First-principles data

Na4VO4Cl [I-4] by PBE => mean atomic volume 17 Å^3/atom
WMoNi2Ir2 [P2_1/m, No. 11] by LDA => ρ 16.67 g/cm³, DOS at EF 0.89 per eV per atom
Rb5LiMoO6 [P-42m, No. 111] by r2SCAN => nuclear quadrupole resonance (NQR) frequency of lithium-7 0.406 MHz, lithium-7 quadrupolar coupling 0.812 MHz
potassium hexabromoselenate [P4/mnc, No. 128] by r²SCAN+rVV10 => mean atomic volume 31 Å^3/atom [experiment: K2SeBr6 (Fm-3m): volume 30.91 Å³/atom (diffraction)]
ZrWN [P3m1, No. 156] by PBEsol (remark: doubtful) => ρph(300 K) in the ab plane 20.80 μΩ-cm, phonon-limited resistivity along the c axis at 300 K 15.92 μΩ-cm, electron-phonon mass enhancement parameter λ 0.424, electronic MFP λe (T = 300 K) 7.265 nm
CsLi2FeF6 [Imm2, No. 44] by r²SCAN+U => ΔEf -2.9 eV atom⁻¹
TiIr3O8 [C2/m] by PBE => mean atomic volume 11 Å^3/atom
TiVCN [P3m1, No. 156] by r2SCAN => B0 296 GPa
BaBeAs2 [I4/mmm] by r²SCAN+rVV10 => ρ 5.46 g/cm³, energy above the convex hull of competing phases 54 meV per atom, cohesive energy per atom 3.87 eV atom⁻¹, DOS at EF 0.08 per eV per atom
Sm3Ga5HfO14 [P3, No. 143] by r2SCAN => G 49 GPa, Young modulus 133 GPa
CoCu [Cmmm], at 10 GPa by PBE => mean density of states in a window of roughly ±0.2 eV centred on EF 0.954 states/eV per atom, average vF 3.279 10⁵ m/s, spin polarisation of the electronic states near the Fermi level -64.80 %, largest local magnetic moment (spin contribution) 1.613 μB
SnSe2 [P-3c1] by r²SCAN+rVV10 => total magnetic moment per atom 0.0 μB/atom